crystal	symmetry	system	experiment	functional	result
defect chalcopyrite CdGa$_{2}$S$_{4}$	-	-	heat capacity 162 J/(mol K) (300 K), standard entropy 226.1 J/(mol K) (298 K, heat capacity integration)	PET-OMAD-S (machine-learned potential)	frequency of the lowest Γ-point optical mode (negative values denote imaginary frequencies) 81.34 cm-1; linear CTE α$_{avg}$ (300 K) 7.328 ppm/°C; Grüneisen parameter at 300 K 0.527; isobaric heat capacity at 300 K 158.06 J/(mol K); absolute entropy at 298.15 K 215.11 J/(mol K)
sulvanite Cu$_{3}$NbS$_{4}$	-	-	-	GGA-PBEsol	frequency of the lowest Γ-point optical mode (negative values denote imaginary frequencies) 91.71 cm-1; linear CTE α$_{avg}$ (300 K) 11.60 ppm/°C; Grüneisen parameter at 300 K 0.853; isobaric heat capacity at 300 K 180.72 J/(mol K); absolute entropy at 298.15 K 235.12 J/(mol K)
tetragonal Al$_{3}$Cu$_{2}$Ir	P4/mmm	-	-	GGA-PBEsol	frequency of the lowest Γ-point optical mode (negative values denote imaginary frequencies) 101.0 cm-1; linear CTE α$_{avg}$ (300 K) 13.41 ppm/°C; Grüneisen parameter at 300 K 2.215; isobaric heat capacity at 300 K 141.24 J/(mol K); absolute entropy at 298.15 K 178.14 J/(mol K)
tetragonal PTa	I4$_{1}$md	at 2 GPa	-	PET-OMAD-S (machine-learned potential)	frequency of the lowest Γ-point optical mode (negative values denote imaginary frequencies) 136.8 cm-1; linear CTE α$_{avg}$ (300 K) 5.776 ppm/°C; Grüneisen parameter at 300 K 1.541; isobaric heat capacity at 300 K 43.50 J/(mol K); absolute entropy at 298.15 K 49.50 J/(mol K)
cubic OV	Pm$\bar{3}$m	-	OV (B1, Fm-3m): standard entropy 38.9 J/(mol K) (298 K); OV (Fm-3m): heat capacity 45.4 J/(mol K) (298 K)	GGA-PBEsol	frequency of the lowest Γ-point optical mode (negative values denote imaginary frequencies) 191.8 cm-1; linear CTE α$_{avg}$ (300 K) 5.661 ppm/°C; Grüneisen parameter at 300 K 1.478; isobaric heat capacity at 300 K 38.40 J/(mol K); absolute entropy at 298.15 K 32.42 J/(mol K)
cubic AlCu$_{2}$Ti	Fm$\bar{3}$m	at 4 GPa	-	GGA-PBEsol	frequency of the lowest Γ-point optical mode (negative values denote imaginary frequencies) 154.3 cm-1; linear CTE α$_{avg}$ (300 K) 10.03 ppm/°C; Grüneisen parameter at 300 K 1.680; isobaric heat capacity at 300 K 93.56 J/(mol K); absolute entropy at 298.15 K 117.28 J/(mol K)
AlB2-type TaB2	P6/mmm	-	linear thermal expansion coefficient 7.9 10⁻⁶/K (mean coefficient, dilatometry), linear thermal expansion coefficient 5.85 10⁻⁶/K (polycrystal, in the basal plane, 298 to 1023 K, high-temperature X-ray diffraction), linear thermal expansion coefficient 7.14 10⁻⁶/K (polycrystal, along c, 298 to 1023 K, high-temperature X-ray diffraction), heat capacity 48.12 J/(mol K) (298.15 K)	PET-OMAD-S (machine-learned potential)	frequency of the lowest Γ-point optical mode (negative values denote imaginary frequencies) 388.8 cm-1; linear CTE α$_{avg}$ (300 K) 7.559 ppm/°C; CTE perpendicular to c at 300 K -3.169 ppm/°C; linear thermal expansion coefficient parallel to the c axis at 300 K 29.02 ppm/°C; Grüneisen parameter at 300 K 1.966; isobaric heat capacity at 300 K 50.91 J/(mol K)
hexagonal AgBaBi	P6$_{3}$/mmc	-	-	GGA-PBEsol	frequency of the lowest Γ-point optical mode (negative values denote imaginary frequencies) 26.66 cm-1; linear CTE α$_{avg}$ (300 K) 14.59 ppm/°C; CTE perpendicular to c at 300 K 14.77 ppm/°C; linear thermal expansion coefficient parallel to the c axis at 300 K 14.23 ppm/°C; Grüneisen parameter at 300 K 1.245; isobaric heat capacity at 300 K 75.03 J/(mol K)
cubic AlLi$_{2}$Pt	F$\bar{4}$3m	-	-	PET-OMAD-S (machine-learned potential)	frequency of the lowest Γ-point optical mode (negative values denote imaginary frequencies) 210.9 cm-1; linear CTE α$_{avg}$ (300 K) 14.97 ppm/°C; Grüneisen parameter at 300 K 1.485; isobaric heat capacity at 300 K 86.44 J/(mol K); absolute entropy at 298.15 K 99.88 J/(mol K)
3R-CuInO$_{2}$	-	at 6 GPa	-	PET-OMAD-S (machine-learned potential)	frequency of the lowest Γ-point optical mode (negative values denote imaginary frequencies) 116.2 cm-1; linear CTE α$_{avg}$ (300 K) 0.214 ppm/°C; Grüneisen parameter at 300 K 0.038; isobaric heat capacity at 300 K 79.12 J/(mol K); absolute entropy at 298.15 K 97.80 J/(mol K)
cubic NiSe$_{2}$	Pa$\bar{3}$	-	heat capacity 74.5 J/(mol K) (298.15 K), standard entropy 24.74 cal/(mol K) (pyrite, powder, 298.15 K, calorimetry)	PET-OMAD-S (machine-learned potential)	frequency of the lowest Γ-point optical mode (negative values denote imaginary frequencies) 96.04 cm-1; linear CTE α$_{avg}$ (300 K) 14.91 ppm/°C; Grüneisen parameter at 300 K 1.950; isobaric heat capacity at 300 K 72.96 J/(mol K); absolute entropy at 298.15 K 100.68 J/(mol K)
MgGeN2	I-42d	-	-	GGA-PBEsol	frequency of the lowest Γ-point optical mode (negative values denote imaginary frequencies) 249.5 cm-1; mean high-frequency relative permittivity 5.098; linear CTE α$_{avg}$ (300 K) 3.864 ppm/°C; Grüneisen parameter at 300 K 0.745; isobaric heat capacity at 300 K 69.48 J/(mol K); absolute entropy at 298.15 K 58.80 J/(mol K)
hexagonal CdSe	P6$_{3}$/mmc	-	CdSe (P63mc): linear thermal expansion coefficient 3.8 10⁻⁶/K (300 K), linear thermal expansion coefficient 2.76 10⁻⁶/K (along c, 300 K, handbook value); CdSe (hexagonal, point group 6mm, P63mc): heat capacity 49.4 J/(mol K) (single crystal, 298 K); CdSe (wurtzite, P63mc): linear thermal expansion coefficient 4.4 10⁻⁶/K (in the basal plane, 300 K)	GGA-PBEsol	frequency of the lowest Γ-point optical mode (negative values denote imaginary frequencies) 59.81 cm-1; linear CTE α$_{avg}$ (300 K) 20.11 ppm/°C; CTE perpendicular to c at 300 K 17.66 ppm/°C; linear thermal expansion coefficient parallel to the c axis at 300 K 25.01 ppm/°C; Grüneisen parameter at 300 K 2.386; isobaric heat capacity at 300 K 50.96 J/(mol K)
tetragonal As$_{2}$CaRu$_{2}$	I4/mmm	-	-	PET-OMAD-S (machine-learned potential)	frequency of the lowest Γ-point optical mode (negative values denote imaginary frequencies) 138.8 cm-1; linear CTE α$_{avg}$ (300 K) 12.92 ppm/°C; Grüneisen parameter at 300 K 1.800; isobaric heat capacity at 300 K 118.65 J/(mol K); absolute entropy at 298.15 K 158.00 J/(mol K)
zircon-type LuPO4	I41/amd	at 6 GPa	LuPO4 (I41/amd) at ambient pressure: heat capacity 99.72 J/(mol K) (298.15 K, fit to adiabatic and drop calorimetry), standard entropy 99.72 J/(mol K) (298.15 K, adiabatic calorimetry); LuPO4 (zircon, I41/amd) at ambient pressure: linear thermal expansion coefficient 6.2 10⁻⁶/K (293 to 1273 K, dilatometer)	GGA-PBEsol	frequency of the lowest Γ-point optical mode (negative values denote imaginary frequencies) 86.65 cm-1; linear CTE α$_{avg}$ (300 K) 3.086 ppm/°C; Grüneisen parameter at 300 K 0.697; isobaric heat capacity at 300 K 99.48 J/(mol K); absolute entropy at 298.15 K 96.66 J/(mol K)
γ''-NbNi$_{3}$	-	-	-	PET-OMAD-S (machine-learned potential)	frequency of the lowest Γ-point optical mode (negative values denote imaginary frequencies) 182.1 cm-1; linear CTE α$_{avg}$ (300 K) 10.58 ppm/°C; CTE perpendicular to c at 300 K 7.263 ppm/°C; linear thermal expansion coefficient parallel to the c axis at 300 K 17.20 ppm/°C; Grüneisen parameter at 300 K 2.076; isobaric heat capacity at 300 K 94.52 J/(mol K)
iron pyrite (FeS$_{2}$)	-	-	linear thermal expansion coefficient 9.25 10⁻⁶/K (283 to 338 K, precision X-ray powder diffraction), Grüneisen parameter 1.47 (pyrite), heat capacity 62.17 J/(mol K) (298 K), standard entropy 52.93 J/(mol K) (298 K)	GGA-PBEsol	frequency of the lowest Γ-point optical mode (negative values denote imaginary frequencies) 222.2 cm-1; linear CTE α$_{avg}$ (300 K) 7.213 ppm/°C; Grüneisen parameter at 300 K 1.498; isobaric heat capacity at 300 K 60.78 J/(mol K); absolute entropy at 298.15 K 49.77 J/(mol K)
rhombohedral Al$_{2}$NP	R3m	-	-	PET-OMAD-S (machine-learned potential)	frequency of the lowest Γ-point optical mode (negative values denote imaginary frequencies) 74.60 cm-1; linear CTE α$_{avg}$ (300 K) 4.662 ppm/°C; CTE perpendicular to c at 300 K 8.114 ppm/°C; linear thermal expansion coefficient parallel to the c axis at 300 K -2.242 ppm/°C; Grüneisen parameter at 300 K 0.750; isobaric heat capacity at 300 K 76.12 J/(mol K)
Ag2H	P-3m1	-	-	GGA-PBEsol	frequency of the lowest Γ-point optical mode (negative values denote imaginary frequencies) 68.98 cm-1; linear CTE α$_{avg}$ (300 K) 27.66 ppm/°C; CTE perpendicular to c at 300 K 23.58 ppm/°C; linear thermal expansion coefficient parallel to the c axis at 300 K 35.81 ppm/°C; Grüneisen parameter at 300 K 3.394; isobaric heat capacity at 300 K 70.14 J/(mol K)
trigonal As$_{2}$O$_{6}$Pb	P$\bar{3}$1m	-	-	GGA-PBEsol	frequency of the lowest Γ-point optical mode (negative values denote imaginary frequencies) 84.75 cm-1; linear CTE α$_{avg}$ (300 K) 6.955 ppm/°C; Grüneisen parameter at 300 K 1.030; isobaric heat capacity at 300 K 164.34 J/(mol K); absolute entropy at 298.15 K 174.06 J/(mol K)
TiAlN2	I-42d	-	-	PET-OMAD-S (machine-learned potential)	frequency of the lowest Γ-point optical mode (negative values denote imaginary frequencies) 179.3 cm-1; linear CTE α$_{avg}$ (300 K) 3.264 ppm/°C; Grüneisen parameter at 300 K 0.733; isobaric heat capacity at 300 K 70.40 J/(mol K); absolute entropy at 298.15 K 56.48 J/(mol K)
AlB2-type B$_{2}$Y	P6/mmm	-	linear thermal expansion coefficient 8.5 10⁻⁶/K (AlB2 type, along c, 293 to 873 K), linear thermal expansion coefficient 9.4 10⁻⁶/K (in the basal plane, 300 to 900 K), linear thermal expansion coefficient 8.5 10⁻⁶/K (along c, 300 to 900 K)	PET-OMAD-S (machine-learned potential)	frequency of the lowest Γ-point optical mode (negative values denote imaginary frequencies) 349.3 cm-1; linear CTE α$_{avg}$ (300 K) 7.387 ppm/°C; CTE perpendicular to c at 300 K 7.933 ppm/°C; linear thermal expansion coefficient parallel to the c axis at 300 K 6.296 ppm/°C; Grüneisen parameter at 300 K 1.347; isobaric heat capacity at 300 K 54.57 J/(mol K)
rhombohedral MgS$_{3}$Ti	R$\bar{3}$	-	-	PET-OMAD-S (machine-learned potential)	frequency of the lowest Γ-point optical mode (negative values denote imaginary frequencies) 98.74 cm-1; linear CTE α$_{avg}$ (300 K) 11.80 ppm/°C; Grüneisen parameter at 300 K 1.355; isobaric heat capacity at 300 K 114.15 J/(mol K); absolute entropy at 298.15 K 137.75 J/(mol K)
cubic Ga$_{2}$LiPt	Fm$\bar{3}$m	-	-	PET-OMAD-S (machine-learned potential)	frequency of the lowest Γ-point optical mode (negative values denote imaginary frequencies) 137.7 cm-1; linear CTE α$_{avg}$ (300 K) 15.91 ppm/°C; Grüneisen parameter at 300 K 1.951; isobaric heat capacity at 300 K 94.76 J/(mol K); absolute entropy at 298.15 K 136.76 J/(mol K)